Simulation summary

Q: What does r²SCAN+U give for BaMn2FeSi2O9 in C2?
A: The avg. Bader vol. (Ba) is 23.2 Å3, the avg. Bader vol. (Mn) is 9.7 Å3, the avg. Bader vol. (Fe) is 8.8 Å3, the avg. Bader vol. (Si) is 2.8 Å3 and the avg. Bader vol. (O) is 14.7 Å3.

Q: What does optB88-vdW give for 2H-tungsten diselenide in P6<sub>3</sub>/mmc, No. 194 (remark: without LO-TO splitting)?
A: The maximum zone-center phonon frequency (no LO-TO splitting) is 296 cm⁻¹.
In experiments on WSe2 (P63/mmc), the highest zone-centre phonon is 310 cm⁻¹ (resonant Raman scattering).

Task: estimate the BLYP result for a (010) film of Ru2CuAl3 (about 12 Å thick ({110} on the underlying cubic axes), with W for the outermost Ru).
Answer: WF 4.2 eV

Q: What does r²SCAN give for CaPuTiO<sub>6</sub> in P-31c, No. 163?
A: The electron density-of-states effective mass is 11 m0, the effective density of states in the conduction band at 300 K is 8.7e+20 cm⁻³, the energy distance to the next-lowest conduction band with the same spin orientation is 0.00 eV, the energy distance to the bottom of the conduction band of opposite spin is 0.62 eV, the hole eff. mass is 17 m0 and the DOS effective mass m*<sub>DOS</sub> (holes) is 13 m0.

Q: What does HSE06 + SOC give for electrons in Bi6MoO12 in R-3?
A: The (S²σ/τ)_max at T = 300 K subject to abs(S) ≥ 100 μV/K is 13 ×10¹⁰ W/(m K² s).

Task: estimate the PET-OMAD-S+D3(BJ) (machine-learned potential) result for cadmium gallium selenide (CdGa<sub>2</sub>Se<sub>4</sub>) in P-42m, No. 111 (fixed ZnGa<sub>2</sub>Se<sub>4</sub> cell).
Answer: frequency of the lowest Γ-point optical mode (negative values denote imaginary frequencies) 48.29 cm⁻¹

Q: What does r²SCAN give for ScCo<sub>2</sub>Zn<sub>4</sub> in I4/mmm, No. 139?
A: The DOS at E<sub>F</sub> is 0.43 per eV per atom.

Q: What does r²SCAN give for orthorhombic yttrium nickelate perovskite?
A: The saturation magnetization is 0.22 T.